Calculated properties

[HSE06@PBE] lithium indium oxide (LiInO2) in R-3m, #166: calculated electronic band gap = 3.66 eV [measured: LiInO2 (tetragonal, I41/amd): band gap = 4.0 eV (powder, UV-vis diffuse reflectance)]
[HSE06@PBE] Na5Li3Te4 in P-43m: calculated electronic band gap = 3.14 eV
[HSE06@PBE] 2H-silicon carbide: calculated electronic band gap = 3.20 eV [measured: band gap = 3.2 eV (2H)]
[rVV10] Ga2AlN3 in I-4m2, #119, biaxially strained by -0.5% in the (001) plane: calculated electronic band gap = 2.40 eV [measured: Ga2AlN3 (alloy, P63mc): band gap = 4.09 eV (film, photoluminescence peak)]
[DFT-HSE06] CdNiF6 in R-3, #148: calculated electronic band gap = 4.16 eV
[DFT-PBEsol] fluorite-type NbH2 in Fm-3m, +2.4% uniaxial strain along [001], other dimensions held: calculated electronic band gap = 0.00 eV
[DFT-r2SCAN] KCu2Te2 in R3m, #160, NSP calculation: calculated electronic band gap = 0.00 eV
[DFT-r2SCAN] Ti5Sn3C in P6_3/mcm, #193: calculated electronic band gap = 0.00 eV
[DFT-PBEsol] boron subphosphide (B6P) in R-3m, #166: calculated electronic band gap = 2.39 eV [measured: band gap = 3.3 eV (300 K, indirect)]
[DFT-r2SCAN] lithium tungstate-I: calculated electronic band gap = 5.64 eV [measured: optical gap = 4.1 eV (direct-transition Tauc fit, Kubelka-Munk Tauc plot)]
[DFT-HSE06] MgCd2As2 in P-3m1: calculated electronic band gap = 0.52 eV
[DFT-r2SCAN] Li3La3Sn2S8 in R3m, #160: calculated electronic band gap = 1.61 eV